{"compound": "PbNbS3", "space_group": "Pc", "method": "DFT-r2SCAN", "ρ [g/cm^3]": 5.55, "decomposition energy (negative if stable) [meV/atom]": 31, "E_coh [eV atom⁻¹]": 4.60, "DOS at the Fermi level [per eV per atom]": 0.45}
{"compound": "zinc-blende aluminum arsenide", "space_group": "F-43m", "system": "(111) biaxial strain, ε = +2%", "method": "GFN1-xTB (tight binding)", "energy relative to the unstrained structure [meV/atom]": 6.526, "avg. in-plane stress (+ = tension) [GPa]": 2.357}
{"compound": "MgSb2", "space_group": "I4/mcm", "method": "DFT (LDA)", "ΔE_f [eV atom⁻¹]": -0.06}
{"compound": "hcp cadmium", "method": "RPBE", "near-Fermi-level density of states (DOS, window half-width ≈ 0.2 eV) [states/eV per atom]": 0.211, "Fermi-surface average of v_F [10⁵ m/s]": 14.51}
{"compound": "chernovite (yttrium arsenate)", "method": "DFT-PBE", "ΔE_f [eV atom⁻¹]": -2.35}
{"compound": "zinc-blende indium phosphide", "space_group": "F-43m", "system": "-1.2% uniaxial deformation along [110]", "method": "Vashishta (force field)", "volume [Å³/atom]": 25.1, "lab value": "unstrained InP (F-43m): volume = 25.41 Å³/atom (diffraction)"}
{"compound": "NaPbF3", "space_group": "Cmcm", "method": "r2SCAN+rVV10", "ρ [g/cm^3]": 6.51, "decomposition energy (negative if stable) [meV/atom]": 31, "E_coh [eV atom⁻¹]": 4.10}
{"compound": "SrRhO3", "space_group": "Pnma", "system": "double counting: following, kelvin: 600", "method": "PBEsol+DMFT at 600 K, paramagnetic", "paramagnetic DMFT band gap [eV]": 0.0, "mass enhancement m*/m from DFT+DMFT": 1.6, "Sommerfeld coefficient γ per formula unit from DMFT [mJ/(mol K²)]": 24.7, "largest long-lived local moment along one axis in paramagnetic DMFT [μB]": 0.5, "largest unscreened (instantaneous) local moment along one axis within DMFT [μB]": 1.41}
{"compound": "CaZnNCl", "space_group": "Cmcm", "system": "temperature: 300", "method": "Boltzmann equation in PET-MAD, on a structure that the potential relaxed and DFT didn't", "κ_C/(κ_P + κ_C) at room temperature (phonon BTE, ML potential) [%]": 2, "Γ_4ph/Γ_total of heat-carrying modes (300 K, BTE, ML potential) [%]": 11, "phonon MFP at 50% of cumulative κ_L at room temperature from the Boltzmann transport equation with an MLIP [nm]": 32.7}
{"compound": "PbCuF4", "space_group": "I4/mcm", "method": "DFT-r2SCAN", "ΔE_f [eV atom⁻¹]": -2.21}
{"compound": "HoScNb2C4", "space_group": "Imma", "method": "DFT-r2SCAN", "ρ [g/cm^3]": 7.40, "DOS at the Fermi level [per eV per atom]": 0.14}
{"compound": "CaCd2Sb2", "space_group": "P-3m1", "method": "PBE0@PBE", "remark": "doubtful: the step to a band edge, which was taken from another method's bands, may not hold here", "calculated band-gap energy [eV]": 1.08}